crystal	symmetry	case	method	remark	result	observed
Cd2PoSe	Pmn21, #31	-	r2SCAN	-	net magnetic moment 0.00 μB/atom	-
zircon-type ytterbium orthovanadate	-	-	r2SCAN	-	formation energy -3.08 eV/atom	-
VSeTe	P-3m1, #164	two-dimensional (2D) nanosheet, 3-layer-thick film	r2SCAN	doubtful: it includes the strain energy of another functional's geometry	cleavage energy 0.05 J/m2	-
SrCaEuO3	C2/c, #15	-	r2SCAN	-	density 5.75 g/cm³; energy above competing phases 44 meV/atom; cohesive energy 5.46 eV/atom; states at Fermi level 0.23 per eV per atom	-
zinc-blende BP	F-43m	+2.4% biaxial strain in the (001) plane, other dimensions held	r2SCAN	-	hole mass (harmonic mean over directions) 0.245 m_e	-
Ba3Nb2W2O13	I4/mmm, #139	non-spin-polarized	r2SCAN	-	theoretical band gap 0.00 eV	-
NpO2 (neptunium dioxide)	Fm-3m, #225	-	HSE06	-	formation energy -3.68 eV/atom	formation enthalpy = -1074 kJ/mol (fluorite, 298 K, combustion calorimetry)
thortveitite (Sc2Si2O7)	C2/m	-	PET-OMAD-S (machine-learned potential)	-	volume 11.5 Å³/atom	volume = 11.47 Å³/atom (diffraction)
NaYCl4	P-1, #2	-	r2SCAN+rVV10	-	static dielectric constant 7.3	-
CsCrF7	R3	-	HSE06	-	theoretical band gap 2.93 eV	-
LiTiTe2	P-3m1	-	PBEsol	-	volume 22.3 Å³/atom	-
Ba2LaOsO6	R-3, #148	-	r2SCAN	-	net magnetic moment 0.00 μB/atom	-
URh2GaSi	P4/nmm, #129	-	r2SCAN	-	formation energy -0.84 eV/atom	-
GePS	C2, #5	-	r2SCAN+rVV10	-	density 3.24 g/cm³; energy above competing phases 9 meV/atom; cohesive energy 3.78 eV/atom	-
HfGeO4 (hafnium germanate)	C2/c, #15	Ge(Hf)[0] defect, supercell of 24 atoms	r2SCAN	-	theoretical widest gap near the Fermi level 2.568 eV; theoretical gap between filled and empty levels 2.568 eV	-
B2AlP2Sb	P3m1, #156	-	PBEsol	doubtful: the gap is so narrow that the bands may be inverted	hole mass (harmonic mean over directions) 0.284 m_e	-